Computed values

Compound, Space group, Case, measured, Functional, Remark, Result
AgCNS, C2/c, -, -, GW (G₀W₀@r2SCAN), -, computed lowest direct bandgap 4.087 eV
rhombohedral ZnS₂C₂Se₆F₆, "R-3, No. 148", -, -, r2SCAN-L, doubtful: the gap is so narrow that the bands may be crossed or inverted, computed lowest direct bandgap 0.265 eV
tetragonal Ag₂HgGeSe₄, "I-42m, No. 121", -, -, r2SCAN, -, computed lowest direct bandgap 0.607 eV
triclinic CaAuF₅, "P-1, No. 2", -, -, HSE06, -, computed lowest direct bandgap 4.800 eV
triclinic C₈H₂₆Al₂N₄, "P-1, No. 2", -, -, mTASK, -, computed lowest direct bandgap 7.490 eV
monoclinic KBiO₂, "C2/c, No. 15", "+3% biaxial strain in (010), no Poisson relaxation", -, WC, -, computed lowest direct bandgap 1.782 eV
triclinic C₁₄H₁₄N₄O₄, "P-1, No. 2", -, -, DD-r2SCANH, -, computed lowest direct bandgap 4.921 eV
orthorhombic CoPS (cobalt phosphosulfide), "Pmn2₁, No. 31", +2% [100] uniaxial strain, -, B1WC, -, computed lowest direct bandgap 2.059 eV; strain-induced change in total energy 4.063 meV/atom; uniaxial stress σ (positive in tension) 5.182 GPa
tetragonal Rb₃CdH₅, "I4/mcm, No. 140", -, -, r2SCAN+D4, -, computed lowest direct bandgap 3.644 eV
tetragonal SrO₂ (strontium peroxide), "I4/mmm, No. 139", +1% [100] uniaxial strain, -, r2SCANh, -, computed lowest direct bandgap 4.253 eV
BeCu2SiTe4, I-42m, -, -, r2SCAN, -, computed lowest direct bandgap 0.531 eV
ramsdellite titanium dioxide, "Pnma, No. 62", -, "TiO2 (anatase, I41/amd): smallest direct gap 3.98 eV (experiment quoted from earlier work)", SCAN0, -, computed lowest direct bandgap 5.338 eV
rhombohedral ordered AlAs₀.₄Sb₀.₆, "R3m, No. 160", -, -, GW (G₀W₀@r2SCAN), -, computed lowest direct bandgap 1.383 eV
half-Heusler ScPtSb, -, "(110) biaxial strain, ε = -1%", -, TPSSh, -, computed lowest direct bandgap 1.322 eV
MgCdSeS, Pmm2, -0.75% biaxial strain in the (001) plane, -, HSE06, -, computed lowest direct bandgap 1.992 eV; strain-induced change in total energy 1.020 meV/atom; average in-plane stress (tensile positive) -1.076 GPa
rhombohedral NaSc₂BiO₆, "R3, No. 146", 4 GPa, -, revPBE0+SOC, -, computed lowest direct bandgap 4.394 eV
β-TaNO, P21/c, -, "smallest direct gap 2.67 eV (powder, optical)", PBE0+SOC, -, computed lowest direct bandgap 4.083 eV
trigonal MgZn₅S₃Se₃, "P3m1, No. 156", with the lattice vectors of CdZn₅S₃Se₃, -, r2SCANh, -, computed lowest direct bandgap 2.600 eV
orthorhombic Y₃GaO₆, "Cmc2₁, No. 36", "(001) biaxial strain, ε = +2%", "unstrained Y3GaO6 (Cmc21): band gap 5.49 eV (powder, UV-visible absorption)", PBEsol, -, computed lowest direct bandgap 3.602 eV
monoclinic InAt₃, "C2/m, No. 12", "atomically thin sheet, 2 ML", -, r2SCAN+D3(BJ), -, computed lowest direct bandgap 1.599 eV
wakefieldite (yttrium orthovanadate), -, -, band gap 3.5 eV, LDA, -, computed lowest direct bandgap 2.898 eV
rhombohedral In₂Al₂P₃Sb, "R3m, No. 160", -, -, evGW@r2SCAN, -, computed lowest direct bandgap 1.489 eV
rhombohedral CH₆BF₄N₃, "R3m, No. 160", 2 GPa, CH6BF4N3 (R3m) at ambient pressure: optical gap 6.42 eV (UV transmission cut-off edge), HISS, -, computed lowest direct bandgap 8.279 eV; hole conductivity effective mass (directional harmonic mean) 3.151 m₀
orthorhombic SrCaZnAs₂, "Cmc2₁, No. 36", -, -, HSE06, -, computed lowest direct bandgap 1.438 eV